DFT results

With HSE06, we obtain for the (100) surface of Sr2PtI (P21/m) (12.3 Å film) a calculated band gap of 0.00 eV.
With GLLB-SC, we obtain for β-strontium carbodiimide a calculated band gap of 6.43 eV.
With HSE06, we obtain for La5Mo2O12 (P1) a calculated band gap of 1.70 eV.
With HSE06, we obtain for BaMgGeS4 (P21/m) a calculated band gap of 2.87 eV.
Calculations on YCu4In (F-43m) with r2SCAN yield a calculated band gap of 0.00 eV.
With HSE06+D3(BJ), we obtain for Sn2PSe2 (R-3m) a calculated band gap of 0.00 eV.
With HSE06, we obtain for a random alloy of LuV0.5P0.5O4 (I41/amd) a calculated band gap of 4.77 eV.
With r2SCAN, we obtain for ZrIr7 (Fm-3m) a calculated band gap of 0.00 eV.
Calculations on BaPd2Si2 (P4/nmm) with MS-B86bl yield a calculated band gap of 0.00 eV.
Calculations on MgZnBi4Se8 (R3m) (on the lattice of MgZnIn4Se8) with HSE06 yield a calculated band gap of 0.56 eV.
With HSE06, we obtain for ZrNbO4 (C2/m) a calculated band gap of 1.40 eV.
Calculations on MgAlF5·2H2O (Imma) with HSE06 yield a calculated band gap of 8.23 eV.
With HSE06, we obtain for a (110) slab of Ru2CoNi2Al5 (P4mm) (6.2 Å film) a calculated band gap of 0.00 eV.
With r2SCAN, we obtain for Be3HgTe4 (P-43m) (+1.5% biaxial strain in the (110) plane) a calculated band gap of 1.22 eV.
With DD-r2SCANH, we obtain for C12H8AgN5O3 (C2) (at 6 GPa) a calculated band gap of 4.12 eV.
With HSE06, we obtain for r-boron nitride a calculated band gap of 5.42 eV. In the lab, BN (R3m) shows an optical gap of 5.95 eV (3-layer polytype, 8 K, micro-photoluminescence).